## RaSbO2Br (space group Cmcm)
HSE06 results
computed least direct gap: 3.62 eV
computed band gap with spin-orbit coupling: 3.59 eV
computed least direct gap with spin-orbit coupling: 3.61 eV

## cubic tungsten germanide (W3Ge) (space group Pm-3n, No. 223), (110) surface
r2SCAN results
work function: 4.58 eV

## triclinic C22H28N4O6 (space group P-1, No. 2)
r2SCAN+rVV10 results
electrons per atom (filled shells, C 2p): 2.7
band centre from the valence band top (filled shells, C 2p): -4.59 eV
electrons per atom (filled shells, H 1s): 0.7
band centre from the valence band top (filled shells, H 1s): -5.07 eV
electrons per atom (filled shells, O 2p): 4.7
band centre from the valence band top (filled shells, O 2p): -2.90 eV

## γ-copper molybdate
r2SCAN+U results
density: 4.84 g/cm³
energy above competing phases: 17 meV/atom

## tetragonal CdFRaSb (space group P4/nmm, No. 129), Sn substitutional on Sb (SnSb), sublattice concentration 1/8
HSE06 results
substitution energy: 1.15 eV

## triclinic LiMnO5P (space group P-1, No. 2)
r2SCAN+U shifted to the HSE06 gap results
onset of direct absorption at 1 per μm: 3.01 eV
computed onset above band gap: 0.26 eV
onset of direct absorption at 10 per μm: 3.96 eV
direct absorption at 589 nm: 0.00 per μm
efficiency of an ideal solar cell 0.5 μm thick by direct absorption: 4.5 %

## tetragonal Ti3Mn2Ga intermetallic (space group P4/mmm, No. 123)
r2SCAN results
bulk modulus: 166 GPa

## Gd4Si2O7S3 (space group I41/amd)
r2SCAN shifted to the HSE06 gap results
refractive index at 589 nm (across c): 2.23
refractive index at 589 nm (along c): 2.24

## orthorhombic barium aluminum silicide (BaAl2Si2) (space group Pnma, No. 62)
r2SCAN + SOC results
remark: The undoped crystal's own electrons and holes change the coefficient by 10 μV/K or more up to 10²⁰ per cm³ at 300 K, up to 10²⁰ at 600 K and up to 10²¹ at 900 K, and the second set's often at heavier doping and lower temperature too. Those values, of which some even have their sign reversed, hang on the overlap, and on giving electrons and holes the same relaxation time. r2SCAN can close a real gap. HSE06 gives these bands no gap
undoped conductivity over relaxation time (c, 300 K): 6.8 ×10¹⁸ per Ω m s
undoped conductivity over relaxation time (c, 600 K): 9.1 ×10¹⁸ per Ω m s
undoped conductivity over relaxation time (c, 900 K): 12 ×10¹⁸ per Ω m s

## In4Ga2Se5S (space group P3m1), -2.4% uniaxial strain along [1-100]
HSE06+D3 results
volume: 27.3 Å³ per atom

## triclinic BaF2O7Si2Y2 (space group P-1, No. 2)
r2SCAN results
mean on site force constant (Ba): 108 N/m
mean on site force constant (Y): 239 N/m
mean on site force constant (Si): 738 N/m
mean on site force constant (O): 293 N/m
mean on site force constant (F): 90 N/m

## trigonal Ac2Se2Te (space group P-3m1, No. 164)
r2SCAN+rVV10 results
computed band gap: 2.27 eV

## tetragonal Al2Br8GeHg4Te5 (space group I-4, No. 82)
HSE06 results
computed least direct gap: 1.05 eV
computed band gap with spin-orbit coupling: 0.97 eV

## a-HfO2-Al2O3-SiO2 (molar ratio 54.1:17.6:28.2)
r2SCAN+rVV10 results
remark: a learned potential made the glass
harmonic heat capacity (500 K): 0.475 J/(g K)
harmonic heat capacity (600 K): 0.498 J/(g K)

## orthorhombic gadolinium iridium germanide (Gd2Ir3Ge5) (space group Ibam, No. 72)
r2SCAN results
electrons per atom (filled shells, Gd 5d): 2.2
band centre from the Fermi level (filled shells, Gd 5d): -3.00 eV
electrons per atom (filled shells, Gd 4f): 7.1
band centre from the Fermi level (filled shells, Gd 4f): -5.50 eV
electrons per atom (filled shells, Ir 5d): 8.1
band centre from the Fermi level (filled shells, Ir 5d): -3.32 eV

## 2H delafossite silver aluminate
HSE06 results
computed least direct gap: 4.09 eV
computed band gap with spin-orbit coupling: 2.87 eV
density: 6.28 g/cm³
energy above competing phases: -32 meV/atom
expt.: AgAlO2 (Pna21): band gap = 2.95 eV (powder)